[DFT-r2SCAN] Ba3Mg2Zn4 (space group C2/m): hull distance = 57 meV atom⁻¹, atomization energy per atom = 1.84 eV per atom, N(E_F) = 0.68 per eV per atom, unenhanced Sommerfeld coefficient γ = 14.31 mJ/(mol K²), ρ = 4.36 g/cm^3
[DFT-r2SCAN] Ce₂RhIn₈ (space group P4/mmm): hull distance = 0.0 meV atom⁻¹, atomization energy per atom = 3.53 eV per atom, N(E_F) = 0.51 per eV per atom, unenhanced Sommerfeld coefficient γ = 13.2 mJ/(mol K²), ρ = 8.02 g/cm^3 [experiment: Sommerfeld coefficient 800 mJ/(mol K²) (roughly, in the paramagnetic state, above the Néel temperature, from the heat capacity, on a single crystal)]
[DFT-r2SCAN] SrNi₆P₂ (space group Cmmm): hull distance = 91 meV atom⁻¹, atomization energy per atom = 4.51 eV per atom, N(E_F) = 0.65 per eV per atom, unenhanced Sommerfeld coefficient γ = 13.77 mJ/(mol K²), ρ = 6.59 g/cm^3
[DFT-r2SCAN] LuCoGe (space group Pnma): hull distance = 0.0 meV atom⁻¹, atomization energy per atom = 4.95 eV per atom, N(E_F) = 0.36 per eV per atom, unenhanced Sommerfeld coefficient γ = 2.55 mJ/(mol K²), ρ = 10.18 g/cm^3
[DFT-r2SCAN] CaPt₄Au (space group F4̄3m): hull distance = 41 meV atom⁻¹, atomization energy per atom = 5.23 eV per atom, N(E_F) = 0.94 per eV per atom, unenhanced Sommerfeld coefficient γ = 13.32 mJ/(mol K²), ρ = 15.84 g/cm^3, heat of formation with spin-orbit effects included = -0.504 eV per atom
[DFT-r2SCAN] La6Ni2Ir (space group P21/c): hull distance = 50 meV atom⁻¹, atomization energy per atom = 4.77 eV per atom, N(E_F) = 0.91 per eV per atom, unenhanced Sommerfeld coefficient γ = 19.26 mJ/(mol K²), ρ = 6.99 g/cm^3, heat of formation with spin-orbit effects included = -0.313 eV per atom
[DFT-r2SCAN] Y₂Ir₅B₄ (space group Fmmm): hull distance = 0.0 meV atom⁻¹, atomization energy per atom = 7.06 eV per atom, N(E_F) = 0.28 per eV per atom, unenhanced Sommerfeld coefficient γ = 7.4 mJ/(mol K²), ρ = 12.97 g/cm^3, heat of formation with spin-orbit effects included = -0.810 eV per atom
[DFT-r2SCAN] Y12Al7P (space group I4/mcm): hull distance = 3 meV atom⁻¹, atomization energy per atom = 4.43 eV per atom, N(E_F) = 0.47 per eV per atom, unenhanced Sommerfeld coefficient γ = 22.2 mJ/(mol K²), ρ = 4.13 g/cm^3
[DFT-r2SCAN] La2Pt3Si (space group Pmm2): hull distance = 39 meV atom⁻¹, atomization energy per atom = 6.14 eV per atom, N(E_F) = 0.53 per eV per atom, unenhanced Sommerfeld coefficient γ = 7.56 mJ/(mol K²), ρ = 11.01 g/cm^3, heat of formation with spin-orbit effects included = -1.179 eV per atom
[DFT-r2SCAN] Ag₂Ga₂Al₃ (space group P1̄): hull distance = 100 meV atom⁻¹, atomization energy per atom = 3.09 eV per atom, N(E_F) = 0.32 per eV per atom, unenhanced Sommerfeld coefficient γ = 5.18 mJ/(mol K²), ρ = 6.19 g/cm^3
[DFT-r2SCAN] RbNaIn₄ (space group P6/mmm): hull distance = 19 meV atom⁻¹, atomization energy per atom = 2.16 eV per atom, N(E_F) = 0.31 per eV per atom, unenhanced Sommerfeld coefficient γ = 4.38 mJ/(mol K²), ρ = 4.88 g/cm^3
[DFT-r2SCAN] ScFe2Ga (space group Pmma): hull distance = 70 meV atom⁻¹, atomization energy per atom = 4.32 eV per atom, N(E_F) = 0.57 per eV per atom, unenhanced Sommerfeld coefficient γ = 5.36 mJ/(mol K²), ρ = 6.08 g/cm^3
[DFT-r2SCAN] Sc₆P₃SeS₂ (space group C2/m): hull distance = 9 meV atom⁻¹, atomization energy per atom = 5.48 eV per atom, N(E_F) = 0.37 per eV per atom, unenhanced Sommerfeld coefficient γ = 10.3 mJ/(mol K²), ρ = 3.73 g/cm^3
[DFT-r2SCAN] Ta₂NbPd₈ (space group C2/m): hull distance = 74 meV atom⁻¹, atomization energy per atom = 5.41 eV per atom, N(E_F) = 0.58 per eV per atom, unenhanced Sommerfeld coefficient γ = 15.1 mJ/(mol K²), ρ = 12.68 g/cm^3, heat of formation with spin-orbit effects included = -0.395 eV per atom
[DFT-r2SCAN] MnNiZnGa (space group F-43m): hull distance = 64 meV atom⁻¹, atomization energy per atom = 3.28 eV per atom, N(E_F) = 0.39 per eV per atom, unenhanced Sommerfeld coefficient γ = 3.64 mJ/(mol K²), ρ = 7.98 g/cm^3
[DFT-r2SCAN] Mg2TiRh4Sn (space group P4/mmm): hull distance = 3 meV atom⁻¹, atomization energy per atom = 4.89 eV per atom, N(E_F) = 0.27 per eV per atom, unenhanced Sommerfeld coefficient γ = 5.04 mJ/(mol K²), ρ = 8.68 g/cm^3, heat of formation with spin-orbit effects included = -0.746 eV per atom
[DFT-r2SCAN] CaSc₂Pt₃ (space group P4/mmm): hull distance = 0.0 meV atom⁻¹, atomization energy per atom = 5.75 eV per atom, N(E_F) = 0.50 per eV per atom, unenhanced Sommerfeld coefficient γ = 7.08 mJ/(mol K²), ρ = 10.52 g/cm^3, heat of formation with spin-orbit effects included = -1.180 eV per atom
[DFT-r2SCAN] Hf2Ta2C3 (space group C2/m): hull distance = 63 meV atom⁻¹, atomization energy per atom = 8.21 eV per atom, N(E_F) = 0.27 per eV per atom, unenhanced Sommerfeld coefficient γ = 4.55 mJ/(mol K²), ρ = 13.59 g/cm^3, heat of formation with spin-orbit effects included = -0.860 eV per atom
[DFT-r2SCAN] Y₄Ga₃Si (space group Pmm2): hull distance = 2 meV atom⁻¹, atomization energy per atom = 4.52 eV per atom, N(E_F) = 0.49 per eV per atom, unenhanced Sommerfeld coefficient γ = 9.28 mJ/(mol K²), ρ = 5.27 g/cm^3
[DFT-r2SCAN] HfTiAl₄ (space group F4̄3m): hull distance = 47 meV atom⁻¹, atomization energy per atom = 4.68 eV per atom, N(E_F) = 0.21 per eV per atom, unenhanced Sommerfeld coefficient γ = 2.94 mJ/(mol K²), ρ = 5.61 g/cm^3, heat of formation with spin-orbit effects included = -0.444 eV per atom
[DFT-r2SCAN] HfZrAu6 (space group Pmm2): hull distance = 0.0 meV atom⁻¹, atomization energy per atom = 4.60 eV per atom, N(E_F) = 0.46 per eV per atom, unenhanced Sommerfeld coefficient γ = 8.64 mJ/(mol K²), ρ = 16.64 g/cm^3, heat of formation with spin-orbit effects included = -0.553 eV per atom
[DFT-r2SCAN] MnAg₂Au (space group I4/mmm): hull distance = 71 meV atom⁻¹, atomization energy per atom = 3.20 eV per atom, N(E_F) = 0.31 per eV per atom, unenhanced Sommerfeld coefficient γ = 2.92 mJ/(mol K²), ρ = 11.49 g/cm^3, heat of formation with spin-orbit effects included = -0.108 eV per atom
[DFT-r2SCAN] Sc₄SnGeC (space group Cmcm): hull distance = 40 meV atom⁻¹, atomization energy per atom = 5.27 eV per atom, N(E_F) = 0.07 per eV per atom, unenhanced Sommerfeld coefficient γ = 1.19 mJ/(mol K²), ρ = 4.53 g/cm^3, heat of formation with spin-orbit effects included = -0.857 eV per atom
[r2SCAN+U] Fe₂In₂O₇ (space group Fd3̄m): hull distance = 113 meV atom⁻¹, N(E_F) = 0.15 per eV per atom, unenhanced Sommerfeld coefficient γ = 4.0 mJ/(mol K²), ρ = 6.33 g/cm^3